Computed values

crystal & space group & case & theory & remark & result & measured \\
\hline
CrNb12O10 & I4mm & - & r²SCAN & the magnetic order is undecided & magnetization M 0.00 μ_B/atom & - \\
V5Al8 & Fmm2 & - & r²SCAN & - & E_f -0.30 eV atom⁻¹ & V5Al8 (I-43m): formation enthalpy = -70 kcal/mol (298 K) \\
YFeCo3B & P6/mmm & - & r²SCAN & - & cell volume per atom 12.6 Å^3/atom & - \\
Cu2HgIn2S5 & Cm & conduction electrons & HSE06 + spin-orbit coupling & - & max. power factor/τ (T = 300 K) 1.3 ×10¹⁰ W/(m K² s); max. power factor/τ (T = 600 K) 3.8 ×10¹⁰ W/(m K² s); max. power factor/τ (T = 900 K) 6.8 ×10¹⁰ W/(m K² s) & - \\
CoInZrS3 & Cmcm & - & r²SCAN & - & mean Bader charge on cobalt atoms 0.60 e; mean Bader charge on indium atoms 0.77 e; mean Bader charge on zirconium atoms 2.08 e; mean Bader charge on sulfur atoms -1.15 e & - \\
ordered K0.5Na0.5S & P-62m & - & r²SCAN+rVV10 & - & electron effective mass m* 0.55 m₀ & - \\
MgZn2Ti3O8 & C2/m & - & r²SCAN+U & - & cell volume per atom 10.9 Å^3/atom & - \\
NaSnGaF6 & P312 & - & optB88-vdW & doubtful: it includes the strain energy of another functional's geometry & E_f -2.72 eV atom⁻¹ & - \\
LaGa2Sb & P4/mmm & - & TM & - & cell volume per atom 23.3 Å^3/atom & - \\
monoclinic CuAl (11-2)/cubic NaBr (100) junction & - & - & r²SCAN+rVV10 & - & shortest nearest-neighbour distance across the interface 2.53 angstrom; interface dipole potential 1.01 eV & - \\
Mg2ZrSn & P4/nmm & - & r²SCAN+rVV10 & - & plasma energy along the a direction 3.70 eV; unscreened plasma frequency along b 3.70 eV; Drude plasma frequency for E ∥ c 4.65 eV; largest principal plasma frequency 4.65 eV & - \\
Eu2Sc2Ge2O & I4/mmm & - & r²SCAN & - & resistivity–mean free path product along the worst axis 138 ×10⁻¹⁶ Ω m²; degree of spin polarization of the current -17 % & - \\
LaSc2NiRh2Sn3 & Amm2 & - & r²SCAN & - & plasma frequency 3.10 eV; rms band velocity at the Fermi level 4.05 ×10⁵ m/s; ρ0λ product 22.7 ×10⁻¹⁶ Ω m²; ħω_p,min 2.13 eV; maximum plasma energy ħω_p 4.35 eV; resistivity scaling figure of merit ρλ for the best axis 12.1 ×10⁻¹⁶ Ω m² & - \\
barium oxide & P6_3/mmc & at a pressure of 6 GPa & r²SCAN & - & minimum optical phonon frequency ω_min at the Γ point (imaginary modes negative) 59.85 1/cm & - \\
Ba2Mn2O5 & Pbam & T = 300 K & r²SCAN+U & - & lattice thermal conductivity (kL) 6.3 W m⁻¹ K⁻¹; lattice thermal conductivity without isotope scattering 6.3 W m⁻¹ K⁻¹; κL at 100 nm grain size 4.1 W m⁻¹ K⁻¹; lattice contribution to the thermal diffusivity 2.6 mm²/s; isochoric heat capacity Cv 2.45 MJ/(m³ K); heat-capacity-weighted anharmonic linewidth (% of frequency) 1.8 & - \\
La2NiRh4P3 & P-4m2 & - & r²SCAN & - & plasma frequency 2.52 eV; rms band velocity at the Fermi level 2.53 ×10⁵ m/s; ρ0λ product 22.4 ×10⁻¹⁶ Ω m²; ħω_p,min 1.82 eV; maximum plasma energy ħω_p 2.81 eV; resistivity scaling figure of merit ρλ for the best axis 18.7 ×10⁻¹⁶ Ω m² & - \\
Bi2Hg3S2Cl8 & C2/m & r2SCAN+rVV10 optimized structure & G0W0@r²SCAN & - & computed band gap 4.63 eV & band gap = 3.26 eV (optical measurement) \\
Ta2O5 (111) (B-type pentoxide type) covered by Ni (001) & - & - & r²SCAN+rVV10 with HSE06 band edges & - & electron injection barrier 1.07 eV & - \\
RbTlMnSe2 & C2/m & - & r²SCAN+rVV10 & - & Mn spin moment magnitude (with SOC) 4.17 μ_B & - \\
CaLu2O4 & Fd-3m & - & r²SCAN & - & root-mean-square displacement of Ca along one axis at 298 K 0.077 angstrom; root-mean-square displacement of Lu along one axis at 298 K 0.068 angstrom; root-mean-square displacement of O along one axis at 298 K 0.077 angstrom & - \\
MoNi12Sn3 & P4/mmm & - & r²SCAN & - & computed band gap with SOC 0.00 eV & - \\
GaAl2As3 & I-4m2 & +2.4% (110) biaxial strain, out-of-plane dimension fixed & PBEsol & - & computed lowest direct bandgap 0.875 eV & - \\
Ti2SiN4 & P2_1/c & - & r²SCAN & - & E_f -1.50 eV atom⁻¹ & - \\
tetragonal Nb3B2 (110)/trigonal AlPO4 (0001) junction & - & - & r²SCAN+rVV10 & - & shortest nearest-neighbour distance across the interface 2.16 angstrom; interface dipole potential 0.02 eV & - \\